Simulation summary

At the r2SCAN level, Tb₃ONSe₂ (space group C2/m, monoclinic) shows a vibrational free energy (50 K) of 41 meV/atom, a vibrational free energy (100 K) of 37 meV/atom, a vibrational free energy (200 K) of 20 meV/atom, a vibrational free energy (298 K) of -8 meV/atom, a vibrational free energy (600 K) of -132 meV/atom and a vibrational free energy (1000 K) of -355 meV/atom.
According to r2SCAN, CuNbGeSi (space group P4/nmm, tetragonal) has a shear modulus of 99.7 GPa, a Young's modulus of 248 GPa, a Poisson ratio of 0.24, a density of 7.33 g/cm³, a hydrostatic bulk modulus of 161 GPa and a universal anisotropy index of 0.12.
According to r2SCAN, MnFePt4Ga2 (space group P4/mmm) has a site moments (Mn) of 3.97 μB, a site moments (Fe) of 3.27 μB and a site moments (Pt) of 0.19 μB.
According to r2SCAN, InZn₂La₂ (space group Cmmm, orthorhombic) has a volume of 26 Å³ per atom.
At the r2SCAN+rVV10 with HSE06 band edges level, S replacing N (S_N) in CuC₃NH₄I (space group P1̄, triclinic) shows a transition level above valence band (0/-1) of 1.94 eV and a transition level below conduction band (0/-1) of 0.09 eV.
At the r2SCAN+rVV10 and HSE06 level, MnNa₆Te₄ (space group P6₃mc, hexagonal) shows a largest shear thickness coupling k2 of 6.2 %, a largest clamped film e31f of 0.32 C/m² and a largest harvesting figure of 1.2 GPa.
At the r2SCAN+rVV10 level, C₄H₆N₈S₂ (space group P2₁/c, monoclinic) shows a volume of 11 Å³ per atom. As measured, C4H6N8S2 (P21/c) has a volume of 11.70 Å³/atom (296 K, diffraction).
At the r2SCAN level, the VAu₂/Ge(111) interface shows an interface energy of 0.59 J/m².